DFT results

Crystal  Symmetry  Case  Functional  Remark  Result  lab value
Nb₂Ru  I4/mmm  -  DFT-r2SCAN  -  formation energy -0.23 eV per atom  -
Sr₂Ca₃LaCu₂Zn₄Si₆ (001)  C2/m  -  DFT-r2SCAN  -  surface energy σ 1.13 J m-2  -
ordered Rb₀.₅K₀.₅HI₂  I422  +1.5% uniaxial strain along [100]  SevenNet-l3i5+D3(BJ) (machine-learned potential)  -  cell volume per atom 34.7 Å^3/atom  -
Sr₃V₂O₆  P1̄  -  r2SCAN+U  -  cell volume per atom 13.2 Å^3/atom  -
ScNbS₄  C2/m  -  r2SCAN+rVV10  -  plasma frequency ω_p 0.36 eV; r.m.s. Fermi speed 1.91 ×10⁵ m/s; ρλ 817 ×10⁻¹⁶ Ω m²; minimum plasma frequency 0.17 eV; largest principal plasma frequency 0.45 eV; figure of merit ρλ along the optimal transport axis 600 ×10⁻¹⁶ Ω m²  -
La₁₅GdO₂₄ (001)  C2  LaO₃ termination above 2 La and, on the other side, La₄O₆ termination above LaO₃  DFT-r2SCAN  -  surface energy γ̄ (mean of top and bottom surfaces) 0.92 J m-2; position of filled surface states above the valence band edge 0.29 eV; unoccupied surface-state depth (E_c − E_ss) 0.40 eV; mean direction-averaged surface stress (tensile positive) 0.2 N/m  -
Ca₆Te₅Se (010)  C2/m  Ca₂Te₂ termination above Ca₂TeSe, from the bulk band edges  DFT-HSE06  -  surface EA 2.90 eV  -
YRh₄In₆  I4̄2m  -  DFT-r2SCAN  -  L* 77; CIELAB red-green coordinate a* 2; yellowness (b*) 8; C* (CIELAB color) 8  -
L11 PtCu  R-3m  -1.5% uniaxial strain along [11-20]  DFT-PBEsol  -  electronic DOS in a window of about ±0.2 eV centered on the Fermi energy 0.421 states/eV per atom; Fermi-surface average of v_F 7.540 10⁵ m/s; strain energy E_s 2.823 meV per atom; σ_uniaxial (tensile > 0) -4.559 GPa  -
Pt₃TeSe₅  Cm  -  TM  doubtful: it includes the strain energy of another functional's geometry  formation energy -0.35 eV per atom  -
Ag₂GeS₃  Cmc2₁  Ag-site vacancy, in the growth that favours it most  r2SCAN with HSE06 band edges  -  formation energy with the Fermi level at midgap 0.37 eV  -
CsCo₃S₄  P6/mmm  -  DFT-r2SCAN  -  cell volume per atom 23.5 Å^3/atom  -
RbPrCr2O8  P-3m1  -  DFT-r2SCAN  -  in-plane electron effective mass m*_ab 1.6 m₀; electron effective mass along c 8.1 m₀  -
Ga₂TeSe₄  I4/m  -1% uniaxial strain along [001]  GLLB-SC  -  m_h* (harmonic average over directions) 1.138 m₀  -
stillwellite-type CaBPO₅  -  conduction-band electrons  r2SCAN + spin-orbit coupling  -  thermoelectric power (TEP) at 900 K with doping of 1e+18 per cubic centimetre -555 μV/K; thermoelectric power (TEP) at 900 K with doping of 1e+19 per cubic centimetre -358 μV/K; thermoelectric power (TEP) at 900 K with doping of 1e+20 per cubic centimetre -172 μV/K  -
YZnSi  P6₃/mmc  -  DFT-r2SCAN  -  L* 75; CIELAB red-green coordinate a* -4; yellowness (b*) 7; C* (CIELAB color) 8  -
AgFe(SeO4)2  C2/m  -  r2SCAN+U and HSE06  -  largest ω_LO among the polar modes 959 1/cm  -
Cs₄H₄S₂TeSe  Cm  -  DFT-HSE06  -  density 3.146 g/cm³; average distance from each atom to its closest neighbor 2.092 Å; cell parameter a 10.10 Å; unit-cell edge length b 11.34 Å; unit-cell parameter c 8.266 Å; lattice angle β of the conventional cell 115.9 deg  -
BaCaSn  P4/nmm  -  r2SCAN shifted to the HSE06 gap  -  calculated absorption onset energy minus bandgap 0.03 eV; threshold energy for direct absorption of 10 per micrometer 1.48 eV; α_dir(589 nm) 47 per μm; ideal solar cell efficiency η (thickness L = 0.5 μm, direct absorption) 20.3 %  -
BaMn₂P₂  I4/mmm  -  r2SCAN + spin-orbit coupling  -  magnetocrystalline anisotropy constant 0.38 MJ/m³; magnetic anisotropy ΔE 0.13 meV per magnetic atom  -
Bi₄MgO₉  P2/c  -  DFT-r2SCAN  -  Fröhlich α (electrons) 2.19; polaronic binding energy of a conduction electron 110 meV; electron polaron effective mass 1.4 m₀; α_h 3.29; hole polaron binding energy 171 meV  -
BiCrO4  P2/c  -  r2SCAN+U+rVV10  -  shear elastic modulus 28.5 GPa; Young modulus 75.7 GPa; Poisson's ratio 0.33; density 6.24 g/cm³; bulk modulus under hydrostatic loading 70.9 GPa; universal anisotropy index A^U 3.7  -
orthorhombic Ag2SO4  Fddd  -  rVV10  -  calculated electronic band gap 0.96 eV  band gap 3.86 eV (orthorhombic, powder, 300 K, UV-vis-NIR diffuse reflectance)
BaLaScRuSiO₃  P4/nmm  -  DFT-PBEsol  -  net magnetic moment μ 0.00 μ_B/atom  -